DFT results

r²SCAN predicts that MgZrPd$_{2}$Bi$_{2}$ (space group #122) has a bulk modulus of 94 GPa.

PET-OMat-S (machine-learned potential) predicts that CrAl4 (space group I4/m) has a bulk modulus of 99 GPa.

GGA-PBEsol predicts that Cu2GeSeS2 (space group Cc) has a bulk modulus of 79 GPa.

r²SCAN gives YPaC$_{2}$ (space group #166) a bulk modulus of 158 GPa.

r²SCAN gives BaSeWO6 (space group P3) a bulk modulus of 49 GPa.

r2SCAN+rVV10 gives rock salt lead monotelluride (space group #225) a bulk modulus of 45 GPa. As measured, it has a bulk modulus of 41.1 GPa (single crystal, 303.2 K, from single-crystal elastic constants).

r²SCAN gives Ba4SrIn (space group P4/mmm) a bulk modulus of 12 GPa.

BEEF-vdW, Reuss's bound, as under hydrostatic pressure predicts that mullite-type BiMn$_{2}$O$_{5}$ has a bulk modulus of 116 GPa. As measured, BiMn2O5 (Pbam) has a bulk modulus of 138 GPa (synchrotron powder XRD in diamond anvil cell).

PET-OMat-S (machine-learned potential) predicts that Li$_{2}$CaI$_{4}$ (space group #12) has a bulk modulus of 11 GPa.

r²SCAN gives IrAuZn$_{2}$ (space group #123) a bulk modulus of 187 GPa.

PET-OMat-S+D3(BJ) (machine-learned potential) gives Pt$_{3}$SeS$_{5}$ (space group #8) (remark: doubtful: it relaxed to a cell whose proportions differ from the given one's by over 8%) a bulk modulus of 64 GPa.

r²SCAN gives La2Y2Sn2O (space group I4/mmm) a bulk modulus of 70 GPa.